Simulation summary

compound  symmetry  case  method  remark  result  expt.
hexagonal Hf3Zr3CoAs2  P-62m  -  r2SCAN  -  Re(ε) at 633 nm -0.22; absorptive part ε2 of the complex permittivity for 633 nm light 21  -
monoclinic C7H5BrN2  P21/c  -  r²SCAN+rVV10  -  bulk elastic modulus 11 GPa  -
tetragonal Li2HOCl  P4mm  -  MS1  doubtful: it includes the strain energy of another functional's geometry  formation energy per atom -1.72 eV atom⁻¹  -
trigonal Ta3WTi2C6  P-3m1  +1% uniaxial strain along [11-20]  r2SCAN  -  calculated energy gap 0.00 eV  -
triclinic C20H24Cl4N6Zn2  P-1  -  r²SCAN+rVV10  -  E_above_hull 196 meV per atom; energy of cohesion 4.62 eV atom⁻¹; mass per unit volume 1.69 g/cm3  -
tetragonal Pd7In  I4/mmm  at 5 GPa  PBEsol  -  D(E) averaged from about 0.2 eV below to about 0.2 eV above EF 1.235 states/eV per atom  -
monoclinic Cr2BrCl3  Pm  -  r²SCAN+U+rVV10  -  electric field gradient (EFG) Vzz at bromine nuclei -11.0 ×10²¹ V/m²; EFG asymmetry (Br) 0.07; absolute value of the nuclear quadrupole coupling constant of bromine 82.5 MHz; highest-frequency Br NQR line 41.3 MHz  -
Ba0.5Sr0.5HfO3/Ba0.5Pb0.5Zr0.5Sn0.5O3 on Ba0.5Sr0.5HfO3(001)  -  -  a dielectric-dependent hybrid with spin–orbit coupling  -  VBO (Ba0.5Sr0.5HfO3 relative to Ba0.5Pb0.5Zr0.5Sn0.5O3) -0.646 eV; calculated band gap Eg of Ba0.5Sr0.5HfO3 6.000 eV; calculated band gap Eg of Ba0.5Pb0.5Zr0.5Sn0.5O3 4.584 eV  -
cavoite (CaV3O7)  -  -  r²SCAN+U  -  second-order elastic constant C44 37.9 GPa; second-order elastic constant C55 25.2 GPa; second-order elastic constant C66 42.0 GPa  -
monoclinic CsFeP2S7  C2  -  r²SCAN+rVV10  -  largest sphere-integrated spin magnetisation 3.78 Bohr magnetons  -
CrBO3  R-3c  -  r²SCAN+U  -  volume per atom 8.7 Å^3/atom  volume = 8.59 Å³/atom (diffraction)
tetragonal ZnGeP2(100)/chalcopyrite CaGeN2(001)  -  -  r²SCAN+rVV10 with HSE06 band edges  -  VBO (ZnGeP2 relative to CaGeN2) 1.36 eV; CBO (ZnGeP2 relative to CaGeN2) -0.781 eV  -
monoclinic CoZr4S8  C2/m  -  r2SCAN  -  Co 3d orbital occupancy per atom 7.7; occupied Co 3d band centre relative to EF -2.07 eV; Zr 4d orbital occupancy per atom 2.7; S 3p orbital occupancy per atom 4.6; occupied S 3p band centre relative to EF -4.03 eV  -
orthorhombic In3GeO6  Cmc21  -  r²SCAN with spin–orbit coupling  The undoped crystal's own electrons and holes change the coefficient by 10 μV/K or more up to 10²¹ per cm³ at 300 K, up to 10²¹ at 600 K and up to 10²¹ at 900 K, and the second set's often at heavier doping and lower temperature too. Those values, of which some even have their sign reversed, hang on the overlap, and on giving electrons and holes the same relaxation time. r2SCAN can close a real gap. HSE06 gives these bands no gap  intrinsic carrier concentration at 300 K 1.3e+21 cm^-3; intrinsic carrier concentration at 600 K 1.4e+21 cm^-3; intrinsic carrier concentration at 900 K 1.4e+21 cm^-3  -
monoclinic C10H10Br4MnN2  C2/c  -  r²SCAN+rVV10  -  nearest-neighbour bond length d(N–H) 1.03 Å; nearest-neighbour bond length d(H–C) 1.08 Å; shortest C–C bond length 1.38 Å; nearest-neighbour bond length d(H–Br) 2.56 Å; nearest-neighbour bond length d(Mn–Br) 2.64 Å  -
tetragonal Mg4In5Al  P4/mmm  -  r2SCAN  -  unscreened Drude plasma energy 8.64 eV; smallest principal value of unscreened ħω_p 7.47 eV; energy of the lowest plasmon mode 11.71 eV; −ε′/ε″ (633 nm) 1.4; total solar absorptance of an opaque surface 14 %; daylight transmission at 10 nm thickness 13 %  -
non-crystalline O66.67Zr33.33  -  Zn substituting for Zr  HSE06  this method missed its lab check; a learned potential made the glass  σ of the vertical level E − EV over sites, q = -1 → -2 0.33 eV; σ of the vertical level E − EV over sites, q = -2 → -1 0.19 eV  -
rhombohedral La4GeAsTe2  R-3m  -  r²SCAN, from the optical spectrum  -  Drude plasma frequency 2.60 eV  -
non-crystalline Ga40O60  -  native O interstitial  HSE06  this method missed its lab check; a learned potential made the glass; only 3 of 6 sites gave a value  σ of the vertical level E − EV over sites, q = 0 → +1 0.24 eV  -
monoclinic Fe5O7(201) slab  C2/m  O-terminated, with FeO beneath and, on the other side, FeO-terminated, with Fe beneath  r2SCAN  -  surface energy averaged over both terminations 1.44 J/m^2; mean direction-averaged surface stress (tensile positive) -2.0 N/m  -
orthorhombic Sr4Fe4O11  Cmmm  at 300 K  r²SCAN+U  -  third-order force as a percentage of the second-order force for classical thermal displacements 17; percentage of the inverse lifetime of heat-carrying phonons due to four-phonon collisions 14; percentage of κ_lat carried by phonon coherences 18  -
tetragonal La2Rh4CuGa3  P-4m2  -  r2SCAN  -  plasma frequency ωp 3.05 eV; vF,rms 3.75 ×10⁵ m/s; figure of merit ρ0λ 21.4 ×10⁻¹⁶ Ω m²; lowest free-carrier plasma energy 2.01 eV; maximum plasma frequency 3.45 eV; ρλ product along the best axis 16.8 ×10⁻¹⁶ Ω m²  -
cubic PtIn2  Fm-3m  at 300 K  r2SCAN  -  median mean free path Λ of thermal energy carriers 31 nm; median vg of heat-carrying phonons 1.6 km/s; median heat-carrier lifetime 15 ps  -
InAlCl6  -  Se substituting for Cl in a sheet, 1 in 24  r2SCAN  -  calculated E_gap (HOMO-LUMO) 1.533 eV  -